Simulation summary

Q: What does r2SCAN+D3(BJ) give for C₂₈H₂₂O₂S₄ (space group P2₁/c) (at 3 GPa)?
A: The cell length a is 10.13 Å, the unit cell dimension b is 5.132 Å, the c lattice constant is 19.98 Å, the calculated density is 1.688 g cm⁻³, the mean NN distance is 1.189 Å and the shortest C–X distance (X in the first shell) is 1.076 Å.
Experiment gives C28H22O2S4 (P21/c) a = 10.771, b = 5.514, c = 20.877 Å (single crystal, 293 K, single-crystal X-ray diffraction, on the paper's own axes).

Task: estimate the HSE06 result for GeSi3 (space group I-42d).
Answer: cell length a 5.494 Å, c lattice constant 10.99 Å, calculated density 3.142 g cm⁻³, mean NN distance 2.368 Å and d_min (non-H atoms only) 2.356 Å

Task: estimate the r²SCAN result for BaHo₂ZnO₅ (space group Pnma).
Answer: cell length a 12.267 Å, unit cell dimension b 5.682 Å and c lattice constant 7.028 Å
Experimentally, it has a = 12.348, b = 5.715, c = 7.074 Å (diffraction, on the paper's own axes).

Q: What does rVV10 give for C10H6F6N2O2 (space group P-1)?
A: The cell length a is 5.092 Å, the unit cell dimension b is 5.219 Å, the c lattice constant is 9.696 Å, the calculated density is 1.941 g cm⁻³ and the mean NN distance is 1.209 Å.
When C10H6F6N2O2 (P-1) is measured, a = 5.09, b = 5.416, c = 10.141 Å (single crystal, 294 K, single-crystal diffraction, on the paper's own axes).

Task: estimate the r²SCAN result for TaNbIr₆ (space group P6̄m2) (+4.5% biaxial strain in the (0001) plane).
Answer: cell length a 5.799 Å, c lattice constant 4.349 Å, calculated density 18.71 g cm⁻³, mean NN distance 2.738 Å, shortest Ir–X distance (X in the first shell) 2.731 Å and longest Ir bond length in the first coordination shell 2.941 Å

Task: estimate the HSE06 result for SrAg2S2 (space group I41/amd).
Answer: cell length a 6.159 Å, c lattice constant 12.81 Å, calculated density 5.023 g cm⁻³, mean NN distance 2.506 Å, shortest S–X distance (X in the first shell) 2.387 Å and longest S bond length in the first coordination shell 2.387 Å

Task: estimate the B3LYP result for CsInCl₃ (space group I4/m).
Answer: cell length a 7.932 Å and c lattice constant 11.477 Å

Task: estimate the r2SCAN+D3(BJ) result for C₄H₁₁NO₂Te (space group Pmn2₁) (at 1.5 GPa).
Answer: cell length a 8.066 Å, unit cell dimension b 6.776 Å, c lattice constant 5.645 Å, calculated density 2.506 g cm⁻³, mean NN distance 1.215 Å and shortest H–X distance (X in the first shell) 1.027 Å

Task: estimate the r²SCAN result for Lu₃ScO₆ (space group R3̄).
Answer: cell length a 9.298 Å, c lattice constant 10.81 Å, calculated density 8.195 g cm⁻³ and mean NN distance 2.133 Å

Task: estimate the r²SCAN result for chalcopyrite copper gallium selenide.
Answer: cell length a 5.606 Å and c lattice constant 11.099 Å
When it is measured, a = 5.618, c = 11.01 Å (chalcopyrite, 298 K).

Q: What does GGA-PBEsol give for a (0001) film of Rh (about 13 Å thick)?
A: The cell length a is 2.676 Å, the mean NN distance is 2.650 Å and the thickness between the outermost atoms is 10.83 Å.

Task: estimate the rVV10 result for C₁₂H₂₀CoN₂O₁₂ (space group C2/m).
Answer: cell length a 11.94 Å, unit cell dimension b 9.474 Å, c lattice constant 7.668 Å, calculated density 1.702 g cm⁻³, mean NN distance 1.129 Å and angle β between the conventional lattice vectors a and c 94.14 °

Q: What does HSE06+D3 give for magnesium metagermanate (space group P2₁/m) (+3% uniaxial strain along [010])?
A: The cell length a is 5.508 Å, the unit cell dimension b is 3.064 Å, the c lattice constant is 7.430 Å, the calculated density is 3.888 g cm⁻³, the mean NN distance is 1.793 Å and the shortest Ge–X distance (X in the first shell) is 1.719 Å.
In the lab, unstrained MgGeO3 (ilmenite, R-3) shows a density of 4.97 g/cm³.

Q: What does r²SCAN give for Pb (space group Fm-3m)?
A: The cell length a is 4.997 Å.
Experiment gives Pb (Fm-3m) a = 4.95 Å (cF4, 298 K).

Q: What does MS2 give for C15 HfCo₂ (space group Fd3̄m)?
A: The cell length a is 6.851 Å.
As measured, it has a = 6.896 Å (C15, 298 K).

Q: What does r²SCAN give for NaAl₂S₃I (space group Cm)?
A: The cell length a is 12.49 Å, the unit cell dimension b is 3.753 Å, the c lattice constant is 7.976 Å, the calculated density is 2.680 g cm⁻³, the mean NN distance is 2.361 Å and the angle β between the conventional lattice vectors a and c is 96.09 °.

Task: estimate the RPBE result for thortveitite-type manganous pyrophosphate.
Answer: cell length a 6.828 Å, unit cell dimension b 8.757 Å, c lattice constant 4.655 Å and beta 103.85 °
Experiment gives it a = 6.62, b = 8.578, c = 4.538 Å (powder, 296 K, X-ray diffraction, on the paper's own axes).

Task: estimate the r²SCAN result for B2AsSb (space group R3m) (-3% uniaxial strain along [1-100]).
Answer: cell length a 3.484 Å, c lattice constant 17.51 Å, calculated density 5.804 g cm⁻³, mean NN distance 2.101 Å, shortest As–X distance (X in the first shell) 2.055 Å and longest As bond length in the first coordination shell 2.150 Å

Task: estimate the r²SCAN result for Ti₆ZnSn (space group P4/mmm) (-1.5% biaxial strain in the (001) plane).
Answer: cell length a 5.693 Å, c lattice constant 4.130 Å, calculated density 5.848 g cm⁻³, mean NN distance 2.813 Å, shortest Ti–X distance (X in the first shell) 2.779 Å and longest Ti bond length in the first coordination shell 2.917 Å

Q: What does r²SCAN give for a nitrogen dopant on a phosphorus site (next to 1 Al and 3 Ga) in Ga₃AlP₄ (space group I2₁2₁2₁) (1 in 16)?
A: The cell length a is 5.404 Å, the unit cell dimension b is 5.405 Å, the c lattice constant is 21.50 Å, the average nearest-neighbor distance at the 4-coordinate dopant site is 2.045 Å and the change in average atomic volume is -3.490 %.

Q: What does r²SCAN give for Fe₃GaSn₂ (space group P6/mmm)?
A: The cell length a is 5.129 Å, the c lattice constant is 4.508 Å, the calculated density is 7.674 g cm⁻³ and the mean NN distance is 2.609 Å.

Q: What does GGA-PBEsol give for NiCo2Ge2 (space group Pmma)?
A: The cell length a is 4.907 Å, the unit cell dimension b is 3.767 Å, the c lattice constant is 6.568 Å, the calculated density is 8.803 g cm⁻³ and the mean NN distance is 2.359 Å.

Task: estimate the GGA-PBEsol result for strontium pyroborate (space group Immm).
Answer: cell length a 3.756 Å, unit cell dimension b 5.564 Å, c lattice constant 13.45 Å, calculated density 3.271 g cm⁻³ and mean NN distance 1.625 Å

Q: What does r²SCAN give for Sc₃Co₂Ga (space group P4/mmm)?
A: The cell length a is 3.197 Å, the c lattice constant is 9.829 Å, the calculated density is 5.329 g cm⁻³, the mean NN distance is 2.743 Å, the shortest Ga–X distance (X in the first shell) is 2.906 Å and the longest Ga bond length in the first coordination shell is 3.284 Å.